DFT results

Q: What does HSE give for Te vacancy in Bi6GeTe10 in R-3m (site 6c at 0 0 0.18) (remark: further charges may be stable)?
A: The charge-state transition level (2+/0) referenced to the VBM is 0.31 eV, the charge-state transition level (2+/0) under the CBM is 0.61 eV, the charge-state transition level (0/2−) referenced to the VBM is 0.86 eV and the charge-state transition level (0/2−) under the CBM is 0.06 eV.

Task: estimate the SG4 result for ZrTa3Pt2Ge4 in No. 1.
Answer: electronic DOS in a window of about ±0.4 eV centered on the Fermi energy 0.384 states/eV per atom

Task: estimate the r2SCAN+rVV10 result for Cs2CuAmBr6 in No. 225.
Answer: DOS at E_F 0.40 per eV per atom

Q: What does r²SCAN give for Mg2Ge3O8 in No. 212?
A: The modulus of rigidity is 63 GPa and the Young's modulus is 166.6 GPa.

Q: What does vdW-DF-cx give for alpha-Ta5Si3?
A: The atomic volume is 15.7 A^3/atom.
In experiments on it, the volume is 15.44 Å³/atom (diffraction).

Task: estimate the r2SCAN+U result for Ni2Mn3Sb(PO4)6 in No. 1.
Answer: V_zz at the Sb nucleus -2.23 ×10²¹ V/m², antimony electric field gradient (EFG) asymmetry parameter 0.95, magnitude of the Sb quadrupole coupling constant 29.3 MHz and position of the highest-frequency peak in the antimony NQR spectrum 7.81 MHz

Task: estimate the r2SCAN+U+rVV10 result for TlTiVCl6 in No. 15.
Answer: Tl 6s orbital occupancy per atom 2.0, occupied Tl 6s band center relative to the valence band maximum -4.28 eV, Tl 6p orbital occupancy per atom 0.7, Ti 3d orbital occupancy per atom 2.4, occupied Ti 3d band center relative to the valence band maximum -3.01 eV and V 3d orbital occupancy per atom 3.6

Task: estimate the r²SCAN result for Ca2Ru2O7 in No. 46.
Answer: percent expansion of the a axis for 1% volume expansion 0.31, percent change in lattice parameter b per 1% change in volume 0.45 and percent change in lattice parameter c per 1% change in volume 0.24

Task: estimate the r²SCAN result for Sc5Sb2Te2 in No. 64.
Answer: total spin moment M_spin with spin–orbit coupling (SOC) 0.54 μB per formula unit

Task: estimate the r²SCAN result for Ba3YMg4 in No. 123.
Answer: modulus of rigidity 13.8 GPa, Young's modulus 34.0 GPa, Poisson's ratio σ 0.23, theoretical density 3.30 g/cm^3, K 21.0 GPa and elastic anisotropy (universal index) 1.9

Q: What does r²SCAN give for Rb2NaRhH6 in No. 164?
A: The distance between the nearest rhodium and hydrogen atoms is 1.67 Å, the distance between the nearest sodium and hydrogen atoms is 2.30 Å and the distance between the nearest rubidium and hydrogen atoms is 2.88 Å.

Q: What does r2SCAN+D3(BJ) give for Ag4SeF2 in No. 11 (remark: doubtful: it includes the strain energy of another functional's geometry)?
A: The E − E(I4/mmm) is -125.5 meV per atom.

Task: estimate the GGA-PBEsol result for TaRhZn2 in No. 99.
Answer: electron-phonon resistivity at 300 K 43.6 uOhm cm

Task: estimate the r2SCAN+U result for Ba2Cu2RhF12 in No. 2.
Answer: distance between the nearest copper and fluorine atoms 1.86 Å, distance between the nearest rhodium and fluorine atoms 1.90 Å and distance between the nearest barium and fluorine atoms 2.70 Å

Task: estimate the r2SCAN+rVV10 result for C7H14ClNS2Sn in No. 2.
Answer: m_e* at 8° from [110] 3.0 m0 and m_e* at 18° from [1−10] 8.4 m0

Task: estimate the r²SCAN result for Zr2SnP in No. 160.
Answer: DOS(E_F) (with SOC) 0.46 per eV per atom